Task: estimate the r²SCAN+rVV10 result for AgCd<sub>2</sub>AlTe<sub>4</sub> (I-42m).
Answer: mean phonon frequency ⟨ω⟩ for Ag atoms 76 cm-1, mean phonon frequency ⟨ω⟩ for Cd atoms 95 cm-1, mean phonon frequency ⟨ω⟩ for Al atoms 280 cm-1 and mean phonon frequency ⟨ω⟩ for Te atoms 109 cm-1

Q: What does r²SCAN+rVV10 give for Ta2NiSe4 (P-3m1)?
A: The E<sub>exfol</sub> is 24.9 meV Å⁻² and the E<sub>exf</sub> (no vdW term) is 4.55 meV Å⁻².

Task: estimate the DFT (r2SCAN) result for Sm<sub>2</sub>Co<sub>3</sub>Ga<sub>9</sub> (Cmcm).
Answer: g(E<sub>F</sub>) 0.38 per eV per atom

Q: What does DFT (r2SCAN) give for Rh3Te2 (Cmcm)?
A: The absorptive part of the interband relative permittivity at 3 eV is 13 and the absorptive part of the interband relative permittivity at 5 eV is 7.6.

Q: What does r²SCAN with HSE06 band edges give for Ti<sub>2</sub>Ga<sub>3</sub> on a c-BN(110) substrate (remark: this method failed its lab check)?
A: The Schottky barrier height for electrons is 2.65 eV and the Schottky barrier height for holes is 3.13 eV.

Q: What does r²SCAN+rVV10 give for C<sub>14</sub>H<sub>13</sub>NO<sub>4</sub>S (P2<sub>1</sub>)?
A: The average Bader charge of C is 0.10 e, the average Bader charge of H is 0.15 e, the average Bader charge of O is -1.31 e, the average Bader charge of N is -1.40 e and the average Bader charge of S is 3.18 e.

Task: estimate the r²SCAN, harmonic result for LaSc(BO<sub>3</sub>)<sub>2</sub> (R-3).
Answer: lowest zone-center optical phonon frequency from r2SCAN (imaginary modes shown as negative) 91 cm-1, r2SCAN frequency of the highest-lying Γ phonon before the LO-TO correction 1242 cm-1, ω<sub>min</sub> at cell-doubling q-points (r2SCAN, negative if imaginary) -46 cm-1, r²SCAN minimum phonon frequency (negative if imaginary, otherwise set to 0) -46 cm-1 and ω<sub>max</sub> (r2SCAN) 1372 cm-1

Q: What does DFT (r2SCAN) give for AlCmO<sub>3</sub> (R-3c) (calculated at 300 K)?
A: The cubic force at classical thermal amplitudes (% of harmonic) is 11, the percentage share of four-phonon interactions in the scattering of heat-conducting phonons is 18 and the tunnelling contribution as a percentage of thermal conductivity is 8.

Q: What does r²SCAN+rVV10 give for Y6Bi2SbTe3 (C2/m)?
A: The absorptive part of the interband relative permittivity at 3 eV is 9.2 and the absorptive part of the interband relative permittivity at 5 eV is 9.9.

Task: estimate the r²SCAN+rVV10 result for Cs2Ca3Cl8 (C2/m).
Answer: heat of formation -2.66 eV/atom

Q: What does DFT (r2SCAN) give for amorphous Pd40Cu30P20Ni10 (remark: a learned potential made the glass; this method failed its lab check)?
A: The κ<sub>tot</sub>(300 K) is 5.18 W/(m K), the thermal conductivity due to electrons at 300 K is 4.61 W/(m K) and the vibrational thermal conductivity at 300 K is 0.57 W/(m K).

Task: estimate the r²SCAN with HSE06 band edges result for Al<sub>Ti</sub> in ZrTiO<sub>4</sub> (zirconium titanate) (P2/c).
Answer: PL FWHM (300 K, electron capture, initial charge 0) 0.66 eV

Q: What does DFT (r2SCAN) give for Ti15VO24 (P1) (remark: the magnetic order is undecided)?
A: The largest atomic magnetic moment is 1.76 Bohr magnetons, the magnetic polarization J is 0.05 T and the magnetic energy difference ΔE = E<sub>other</sub> − E<sub>FM</sub> (lowest-energy other order) is 2 meV per magnetic atom.

Q: What does r²SCAN+SOC give for NiTi<sub>2</sub>S<sub>4</sub> (C2/m)?
A: The orbital moment μ<sub>L</sub> of Ni for b-axis magnetisation is 0.053 Bohr magnetons and the orbital moment μ<sub>L</sub> of Ti for b-axis magnetisation is -0.002 Bohr magnetons.

Task: estimate the DFT (r2SCAN) result for Sr<sub>2</sub>AuSi (Amm2).
Answer: Sr 4d contribution to N(E<sub>F</sub>) in states per eV per Sr atom 0.56, Au 5d contribution to N(E<sub>F</sub>) in states per eV per Au atom 0.054 and Si 3p contribution to N(E<sub>F</sub>) in states per eV per Si atom 0.36

Task: estimate the DFT (r2SCAN) result for CsKAg<sub>2</sub>O<sub>4</sub> (C2) (biaxial ε<sub>∥</sub> = -3%, (001) plane).
Answer: cell volume per atom 21.7 Å³ per atom

Q: What does DFT (r2SCAN) give for Ti<sub>4</sub>Nb<sub>2</sub>Bi (C2)?
A: The average Bader charge of Ti is 0.65 e, the average Bader charge of Nb is -0.61 e and the average Bader charge of Bi is -1.39 e.

Task: estimate the DFT (r2SCAN) result for Ta4ReWMnCr (Pm) (2 + 2 superlattice).
Answer: heat of formation -0.14 eV/atom

Task: estimate the DFT (r2SCAN) result for YPdZn (P-62m).
Answer: plasma energy ħω_p 3.8 eV, Fermi velocity v<sub>F</sub> (rms) 0.38 ×10⁶ m/s, logarithmic average phonon frequency ω<sub>log</sub> 10 meV, Allen–Dynes root-mean-square phonon frequency ω<sub>2</sub> 13 meV, λ⟨ω²⟩ 110 meV² and phonon energy at which the cumulative electron-phonon coupling λ(ω) reaches half its total 12 meV

Task: estimate the DFT (r2SCAN) result for UCu<sub>5</sub> (F-43m).
Answer: largest local spin moment inside an integration sphere 2.19 Bohr magnetons
In experiments on it, the ordered moment is 0.9 μB (for U, 4.2 K, neutron powder diffraction).

Task: estimate the hybrid DFT (HSE06) result for scheelite-type barium molybdate (geometry: r2SCAN).
Answer: calculated direct gap E<sub>g</sub>^dir 5.59 eV
When it is measured, the optical gap is 4.43 eV (at an unstated temperature, by optical absorption, on a single crystal).

Q: What does DFT (r2SCAN) give for the (Ba<sub>Hf</sub>–Nb<sub>Hf</sub>) defect complex in monoclinic hafnium oxide (remark: the host may rearrange around Ba_Hf–Nb_Hf(+2); a lower state of Ba_Hf–Nb_Hf(+2) may be missing; the host may rearrange around Ba_Hf–Nb_Hf(+1))?
A: The (2+/1+) CTL above the VBM is -0.09 eV.

Task: estimate the r²SCAN+rVV10 result for a film of Os(0001) on MoN-terminated δ-MoN-type MoN(11−20).
Answer: separation work 4.46 J/m², W<sub>ad</sub> (capped at 2γ_metal) 4.46 J/m², θ<sub>c</sub> 77 degrees and interfacial distance 2.04 Å

Q: What does hybrid DFT (HSE06) give for the (101) Nb<sub>2</sub>Cu surface (I4/mcm) (13.3 Å thick)?
A: The calculated bandgap energy is 0.00 eV.

Task: estimate the DFT (r2SCAN) result for Yb<sub>2</sub>AmTaO<sub>6</sub> (P2<sub>1</sub>/c).
Answer: mean Bader basin volume V<sub>Bader</sub> of Yb 14.1 Å³, mean Bader basin volume V<sub>Bader</sub> of Am 18.9 Å³, mean Bader basin volume V<sub>Bader</sub> of Ta 9.1 Å³ and mean Bader basin volume V<sub>Bader</sub> of O 13.5 Å³

Q: What does DFT (r2SCAN) give for Cs<sub>2</sub>BaPuO<sub>6</sub> (Fm-3m)?
A: The r2SCAN band gap without spin-orbit coupling is 0.58 eV.

Q: What does DFT (r2SCAN) give for Hf4ZnC3 (P63/mmc)?
A: The heat of formation is -0.94 eV/atom.

Task: estimate the DFT (r2SCAN) result for La<sub>2</sub>CuZn<sub>3</sub>Ga<sub>4</sub> (P-4m2).
Answer: La 5d contribution to N(E<sub>F</sub>) in states per eV per La atom 0.63, La 4f contribution to N(E<sub>F</sub>) in states per eV per La atom 0.084, Cu 3d contribution to N(E<sub>F</sub>) in states per eV per Cu atom 0.12, Zn 3d contribution to N(E<sub>F</sub>) in states per eV per Zn atom 0.015, Ga 4s contribution to N(E<sub>F</sub>) in states per eV per Ga atom 0.038 and Ga 4p contribution to N(E<sub>F</sub>) in states per eV per Ga atom 0.34

Task: estimate the r²SCAN+rVV10 result for IrWSe<sub>5</sub> (P1) (remark: the magnetic order is undecided).
Answer: total magnetic moment per atom 0.02 Bohr magnetons per atom

Task: estimate the DFT (r2SCAN) result for BaZn<sub>2</sub>Sn<sub>2</sub>O<sub>7</sub> (I4/mmm).
Answer: heat of formation -1.96 eV/atom

Q: What does r²SCAN+U+rVV10 give for Cr<sub>4</sub>O<sub>5</sub>F<sub>2</sub> (P-1)?
A: The cell volume per atom is 10.2 Å³ per atom.

Task: estimate the r²SCAN+rVV10 with HSE06 band edges result for Mg vacancy in Mg2CdSeS2 (Cmc21) (remark: further charges may be stable).
Answer: ZPL (e⁻ capture at q = -1) 1.48 eV, Franck-Condon shift d<sub>FC</sub> for capture of an electron by a center of charge -1 0.55 eV, mean phonon energy E<sub>ph</sub> for capture of an electron by the -1 charge state 24 meV, lower limit of the Huang-Rhys parameter for electron capture at q = -1 23.5, classical electron capture barrier ΔE<sub>b</sub> (initial charge -1) 0.39 eV and free-to-bound emission peak (radiative electron capture, initial q = -1) 0.93 eV